{"formula": "CsTmCdBr6", "sg": "P312, no. 149", "xc": "r2SCAN+rVV10", "E_form [eV/atom]": -1.7}
{"formula": "YScO2(O2)", "sg": "Cm, no. 8", "xc": "r2SCAN", "E_form [eV/atom]": -3.2}
{"formula": "RhPb", "sg": "P6/mmm", "measured": "formation enthalpy -33 kJ/mol (high-temperature direct synthesis calorimetry)", "xc": "PET-OMat (a learned potential that was trained on PBE), at its own relaxed structure and not DFT's", "E_form [eV/atom]": -0.1}
{"formula": "TiMo2S4", "sg": "C2/m, no. 12", "xc": "r2SCAN", "E_form [eV/atom]": -1.1}
{"formula": "Na3WN3", "sg": "Cc, no. 9", "measured": "formation enthalpy -0.5311 eV/atom (high-temperature calorimetry)", "xc": "r2SCAN", "E_form [eV/atom]": -0.6}
{"formula": "GeSi7C2", "sg": "R3m, no. 160", "xc": "OFR2", "E_form [eV/atom]": 0.3}
{"formula": "Tl4Te2Se5", "sg": "Cm, no. 8", "xc": "r2SCAN+rVV10", "E_form [eV/atom]": -0.2}
{"formula": "WAs2O7", "sg": "P2_1, no. 4", "xc": "r2SCAN+U", "E_form [eV/atom]": -1.7}
{"formula": "inverse trirutile Cr2TeO6", "xc": "r2SCAN+U", "E_form [eV/atom]": -1.9}
{"formula": "NbVSi4", "sg": "P2, no. 3", "xc": "r2SCAN", "E_form [eV/atom]": -0.5}
{"formula": "Ba2Ge4MoSi3O18", "sg": "Pm, no. 6", "xc": "r2SCAN", "E_form [eV/atom]": -2.4}
{"formula": "CaGeSeO6", "sg": "P-6c2, no. 188", "xc": "r2SCAN", "E_form [eV/atom]": -1.7}
{"formula": "PbSi3CGe3", "sg": "Pmm2", "xc": "r2SCAN", "E_form [eV/atom]": 0.3}
{"formula": "Y5Bi4Te", "sg": "I4/m, no. 87", "xc": "r2SCAN+rVV10", "E_form [eV/atom]": -1.2}
{"formula": "Sc7As2Te2", "sg": "Imm2, no. 44", "xc": "r2SCAN", "E_form [eV/atom]": -1.1}
{"formula": "Ba2VSe3F2", "sg": "Pnma, no. 62", "xc": "r2SCAN", "E_form [eV/atom]": -2.5}
{"formula": "monoclinic fergusonite-type holmium orthoniobate", "xc": "r2SCAN", "E_form [eV/atom]": -3.5}
{"formula": "DyHCl2", "sg": "P6_3/mmc, no. 194", "xc": "r2SCAN+rVV10", "E_form [eV/atom]": -2.1}
{"formula": "CrPt7", "sg": "Fm-3m, no. 225", "xc": "mBEEF", "remark": "doubtful: it includes the strain energy of another functional's geometry", "E_form [eV/atom]": -0.2}
{"formula": "C8H8O3", "sg": "Cc, no. 9", "xc": "r2SCAN+rVV10", "E_form [eV/atom]": -0.3}
{"formula": "Ag3Sn2Sb", "sg": "P4/mmm", "xc": "HSE06", "remark": "doubtful: it includes the strain energy of another functional's geometry", "E_form [eV/atom]": 0.1}
{"formula": "Ag7Zn3Al2", "sg": "P-1", "xc": "r2SCAN", "E_form [eV/atom]": 0.0}
{"formula": "Nb2NiB3", "sg": "Fmmm", "xc": "r2SCAN", "E_form [eV/atom]": -0.7}
{"formula": "ThSbF", "sg": "I4_1md, no. 109", "xc": "r2SCAN+rVV10", "E_form [eV/atom]": -2.5}
{"formula": "TiTaSi2", "sg": "Pmc21", "xc": "PET-OMat-S (machine-learned potential)", "E_form [eV/atom]": -0.6}
{"formula": "CoRhIr", "sg": "P3m1, no. 156", "xc": "r2SCAN", "E_form [eV/atom]": 0.0}
{"formula": "Cu10AlIn", "sg": "P-62m, no. 189", "case": "1/1 SL", "xc": "r2SCAN", "E_form [eV/atom]": -0.1}
{"formula": "Sr3PoSe2", "sg": "P-3m1, no. 164", "xc": "r2SCAN+rVV10", "E_form [eV/atom]": -2.2}
{"formula": "Zr2CoIrSb2", "sg": "Pm, no. 6", "xc": "r2SCAN", "E_form [eV/atom]": -0.9}
{"formula": "LaSnS", "sg": "P4/nmm, no. 129", "xc": "r2SCAN+rVV10", "E_form [eV/atom]": -1.7}
{"formula": "Sr3V2Se7", "sg": "I4/mmm, no. 139", "xc": "PET-OMat-S (machine-learned potential)", "E_form [eV/atom]": -1.2}
{"formula": "K2Ag3F8", "sg": "P4/mmm", "xc": "r2SCAN", "E_form [eV/atom]": -1.9}